Simulation summary

DyCo2Ge2 (I4/mmm) by r2SCAN → Dy 5d partial density of states at the Fermi level per eV per Dy atom 0.48, Co 3d partial density of states at the Fermi level per eV per Co atom 0.68, Ge 4s partial density of states at the Fermi level per eV per Ge atom 0.025, Ge 4p partial density of states at the Fermi level per eV per Ge atom 0.19
scheelite-type strontium tungstate, neutral point defect V(O) by r2SCAN → vacancy-induced change in total magnetic moment 0.00 Bohr magnetons
orthorhombic tin zinc oxide Sn3ZnO4 (Amm2), atomically thin sheet, 3 ML by r²SCAN+D3(BJ) (remark: doubtful) → average electron effective mass 0.79 m_0
cubic Cs4SiTe4 (P-43n) by r²SCAN+rVV10 (remark: without LO-TO splitting) → ω_max(Γ) 351 cm⁻¹
monoclinic sodium zinc iron oxide Na4ZnFeO6 (C2) by r²SCAN+U → zinc 3d occupation number per atom 9.8, VBM-referenced center of mass of the occupied Zn 3d partial DOS -5.15 eV, iron 3d occupation number per atom 5.6, VBM-referenced center of mass of the occupied Fe 3d partial DOS -5.28 eV, oxygen 2p occupation number per atom 5.1, VBM-referenced center of mass of the occupied O 2p partial DOS -2.05 eV
tetragonal silver cadmium indium sulfide AgCd2InS4 (I-42m) by r²SCAN + spin-orbit coupling (remark: The undoped crystal's own electrons and holes change the coefficient by 10 μV/K or more up to 10¹⁸ per cm³ at 900 K, and the second set's often at heavier doping and lower temperature too. Those values hang on the gap, and on giving electrons and holes the same relaxation time. r2SCAN usually makes a gap too narrow. HSE06 gives these bands a gap of 1.77 eV) → conductivity-to-relaxation-time ratio (undoped, a direction, 600 K) 8e-05 ×10¹⁸ per Ω m s, conductivity-to-relaxation-time ratio (undoped, a direction, 900 K) 0.0064 ×10¹⁸ per Ω m s, intrinsic c-axis conductivity per unit relaxation time (σc/τ) at T = 600 K 8.4e-05 ×10¹⁸ per Ω m s, intrinsic c-axis conductivity per unit relaxation time (σc/τ) at T = 900 K 0.0066 ×10¹⁸ per Ω m s
Ni5PdZn6 (Cmmm) by r2SCAN → Bader partial charge averaged over Ni sites -0.21 e, Bader partial charge averaged over Pd sites -0.57 e, Bader partial charge averaged over Zn sites 0.27 e
hexagonal La3WO9B (P63), absolute temperature 600 K by r2SCAN → phononic part of the thermal conductivity for heat flow along the crystallographic a axis 0.98 W/mK, b-direction phonon thermal conductivity kph 0.98 W/mK, lattice thermal conductivity κl in the c direction 1.2 W/mK
Cs2SrFe12O20 (Fm-3) by r²SCAN+U → magnetization M 0.00 Bohr magnetons per atom
trigonal CuAsSe (P-3m1) by PBEsol → softest optical mode frequency at q = 0 (negative if unstable) 49.08 cm⁻¹
orthorhombic dicalcium plumbide (Pnma) by r2SCAN → density 4.865 g/cc, average distance from each atom to its closest neighbor 3.226 Å, unit-cell parameter b 5.116 Å, c-axis lattice parameter 9.593 Å, Pb-site bond length averaged over the 10 nearest neighbours 3.504 Å [experiment: a = 8.072, b = 5.1, c = 9.647 Å (cell quoted from ICSD entry 58920, on the paper's own axes)]
K6EuI8 (Fm-3m) by r²SCAN+rVV10 → absolute value of the spin moment μS at the Eu site (SOC included) 6.92 Bohr magnetons, net spin moment with SOC 6.98 μB per formula unit
tetragonal copper gallium aluminum telluride Cu2GaAlTe4 (I-4), point defect Co(Cu), 2c position, (x, y, z) = (0, 0.5, 0.25) by r²SCAN+rVV10 with HSE06 band edges → (+/0) defect level above the top of the valence band 0.49 eV, donor ionization energy (+/0) 1.10 eV
triclinic C15H18N4 (P-1) by r²SCAN+rVV10 → E_form -0.04 eV atom⁻¹
tetragonal HfPd8 intermetallic (I4/mmm) by r2SCAN → total DOS at the Fermi energy calculated with SOC 0.81 per eV per atom
Si3N4(10-10) [P31c] grown on Mg2Si(110) [Fm-3m] by r²SCAN+rVV10 with HSE06 band edges → valence band lineup (film measured from the substrate) -2.15 eV, conduction band lineup (film measured from the substrate) 3.46 eV
GaSnTaO6 (P-1) by r²SCAN+rVV10 → V/N 11.0 Å^3/atom
monoclinic erbium sulfide Er5S7 (C2/m) by r2SCAN → reflection dip wavelength λ_dip 600 nm, reflectivity at the bottom of the spectral dip 14 %
LaTeS (P4/nmm) by HSE06 → theoretical E_gap 0.00 eV
SrPdZn (Pnma) by r2SCAN → electrical resistivity at 300 K 16.0 uOhm cm
rhombohedral Al3BN4 (R3m) by LDA → theoretical minimum direct band gap 3.725 eV
tetragonal lanthanum iron germanide LaFe2Ge2 (I4/mmm) by optB86b-vdW → theoretical E_gap 0.00 eV [experiment: band gap = 0 eV (a metal, no gap)]
monoclinic lead iron fluoride PbFeF5 (C2/c) by r²SCAN+U → antiferromagnetic ordering temperature 42 K, T_MFA 164 K, θCW -170 K, bandwidth of spin-wave excitations 17 meV, fastest spin-wave speed 10 km s⁻¹, lowest spin-wave speed c_min 1.0 km s⁻¹
trigonal lithium thallium zirconium fluoride LiTlZrF6 (P312), (0001) plane strained biaxially by -3% by LAK → theoretical E_gap 5.56 eV